compound & space group & theory & V/N [Å³ per atom] & lab value \\
\hline
VO2 & Pbca & r²SCAN+U & 10.3 & VO2 (P21/c): volume = 9.79 Å³/atom (diffraction) \\